## LaGaO₃ (Cmcm)
DFT (r2SCAN) results
V/N: 12.1 A^3/atom
experiment: LaGaO3 (Pnma): volume = 11.74 Å³/atom (diffraction)

## cubic YOF (F-43m)
TASK results
calculated TASK lowest direct band gap minus fundamental band gap: 0.05 eV

## BaIr₂B₂ (I4/mmm)
DFT-PBE results
density ρ: 10.07 g/cm^3
formation energy with respect to competing phases: -38 meV per atom
cohesive energy: 6.32 eV per atom
total density of states (TDOS) at EF: 0.25 per eV per atom

## BiSeI (P3m1)
HSE06+D3 results
calculated minimum direct band gap: 1.95 eV
calculated band gap including spin-orbit coupling: 0.75 eV
density ρ: 7.09 g/cm^3
formation energy with respect to competing phases: 25 meV per atom
experiment: BiSeI (Pnma): smallest direct gap = 1.39 eV (film, room-temperature photoluminescence peak), optical gap = 1.28 eV (optical absorption), density = 7.16 g/cm³ (298 K, X-ray)

## BiPt₃Se₅ (P31c)
DFT (r2SCAN) results
density ρ: 9.92 g/cm^3
formation energy with respect to competing phases: 34 meV per atom
cohesive energy: 3.95 eV per atom
total density of states (TDOS) at EF: 0.23 per eV per atom

## Ce₂PuO₆ (P-3m1)
DFT (r2SCAN) results
density ρ: 8.60 g/cm^3

## Zn2SeTe (P-4m2), -3.6% biaxial strain in the (001) plane
DFT-PBEsol results
strain perpendicular to the (001) plane: 4.157 %

## SnCO₃ (R-3c)
DFT (r2SCAN) results
magnetization M: 0.00 Bohr magnetons per atom